First-principles data

Within r2SCAN+rVV10, C10H12CoN2O8S2 [C2/c] is found to have a 2p orbital population per N atom (occupied states) of 3.3, a mean energy of the filled nitrogen 2p states measured from the valence band edge of -5.24 eV, a 1s orbital population per H atom (occupied states) of 0.5, a mean energy of the filled hydrogen 1s states measured from the valence band edge of -7.07 eV, a 3d orbital population per Co atom (occupied states) of 7.2 and a mean energy of the filled cobalt 3d states measured from the valence band edge of -1.86 eV. The point defect V_{Li} in Li8N2Se [I41md] (4a site at (0, 0, 0.42)) was studied in HSE06 (remark: further charges may be stable), where its (-/0) thermodynamic transition level above the valence band edge equals 0.58 eV and its (-/0) thermodynamic transition level below the conduction band edge equals 2.42 eV. Within HSE06, praseodymium osmium hydride (PrOsH5) [Cmcm] (remark: 4f levels left out) is found to have a calculated VBM–CBM gap of 2.49 eV. BaSrCa2P2O [I4mm] (+0.5% [001] uniaxial strain) was studied in HISS, where its calculated E_g^dir equals 1.780 eV, its strain energy E_s equals 0.165 meV/atom and its applied uniaxial stress (σ > 0 for tension) equals 0.428 GPa. copper silver tin antimonide (Cu3Ag3Sn2Sb2) [Pm] was studied in vdW-DF2, where its atomic volume equals 23.2 Å³ per atom. barium magnesium bismuth fluoride (BaMgBiF) [P4/nmm] was studied in HSE06, where its calculated VBM–CBM gap equals 1.50 eV. As measured, it has a band gap of 0.9 eV (LaOAgS-type (1111) tetragonal, powder, diffuse reflectance). Within r2SCAN+U, NiZrTeO6 [P-31c] is found to have a 3d orbital population per Ni atom (occupied states) of 8.2, a mean energy of the filled nickel 3d states measured from the valence band edge of -2.71 eV, a 4d orbital population per Zr atom (occupied states) of 1.7, a mean energy of the filled zirconium 4d states measured from the valence band edge of -3.30 eV, a 5s orbital population per Te atom (occupied states) of 0.7 and a mean energy of the filled tellurium 5s states measured from the valence band edge of -9.39 eV. intermetallic Ba2PdBi5 [I4mm] was studied in r2SCAN+rVV10, where its heat of formation equals -0.58 eV/atom. intermetallic Ca2Al3Ga5 [Pm] was studied in HSE06, where its calculated VBM–CBM gap equals 0.00 eV. Within r2SCAN, Y4Ge3S12 [R3c] is found to have a K_0 of 57 GPa. Within PBEsol, RbScGeBr2Cl4 [C2] is found to have a K_0 of 15 GPa. palladium indium silicide (Pd4InSi) [Pnma] was studied in r2SCAN, where its DOS at E_F equals 0.31 per eV per atom. lanthanum rhodium gold germanide (La2RhAu3Ge4) [P-4m2] was studied in r2SCAN, where its lanthanum electric field gradient (V_zz) equals 3.11 ×10²¹ V/m², its electric field gradient asymmetry η at the lanthanum nucleus equals 0.63, its magnitude of e²qQ/h at the La site equals 15.5 MHz, its highest NQR transition frequency for La equals 3.18 MHz, its rhodium electric field gradient (V_zz) equals -2.22 ×10²¹ V/m² and its electric field gradient asymmetry η at the rhodium nucleus equals 0.00. Ga4S4TeSe [Imm2] was studied in HSE06, where its calculated VBM–CBM gap equals 3.05 eV. intermetallic Ag3Au2 [I4/mmm] was studied in r2SCAN+rVV10, where its ρ_calc equals 14.01 g/cc, its E_compound − E_competing phases equals 8 meV/atom, its atomization energy per atom equals 3.49 eV/atom and its DOS at the Fermi level equals 0.26 per eV per atom. Within PBEsol+D3(BJ), CaCu2GeS4 [I-42m] is found to have a calculated VBM–CBM gap of 1.14 eV. Within r2SCAN+rVV10, Mg2Al2S5 [P-3m1] (at 300 K) is found to have a frequency at which the normalised accumulated lattice thermal conductivity reaches 50% of 94 1/cm and a frequency at which the normalised accumulated lattice thermal conductivity reaches 90% of 187 1/cm. Within r2SCAN+rVV10, amorphous 84.4HfO2–9.8Nb2O5–5.8La2O3 (mol%) (remark: a learned potential made the glass; this method failed its lab check; its conductivities tend to be low) is found to have a diffuson thermal conductivity (Allen-Feldman) at 300 K of 0.808 W m⁻¹ K⁻¹ and a D_th at 300 K of 0.329 mm²/s. Sr2RuIrIn4 [Amm2] was studied in r2SCAN, where its interband contribution to ε_2 at 3 eV equals 10 and its interband contribution to ε_2 at 5 eV equals 4.8. lanthanum yttrium aluminum germanide (LaYAlGe) [Amm2] was studied in r2SCAN, where its average La Bader charge equals 1.15 e, its average Y Bader charge equals 1.53 e, its average Al Bader charge equals -0.43 e and its average Ge Bader charge equals -2.25 e. Within r2SCAN+rVV10, Ti2AlN (0001)/KAs (010) is found to have a shortest interfacial contact distance of 2.46 Å and an interfacial dipole shift of 2.83 eV. Within r2SCAN+U, Cu2CoTi3(PO4)6 [P1] is found to have a net magnetic moment μ of 0.14 μB/atom. Mn hopping between interstitial positions in zinc telluride [F-43m] (zinc-blende, 2+ charge state, unpaired electrons: 5) was studied in r2SCAN, where its 3D migration barrier equals 0.50 eV. Within r2SCAN, the point defect Mg_{Ti} in manganese titanium vanadium selenide (MnTiVSe4) [P1] (substituted fraction x = 1/4) is found to have a total spin magnetic moment of the cell of 0.001 μB and a max. atomic spin moment m_s of 4.394 μB.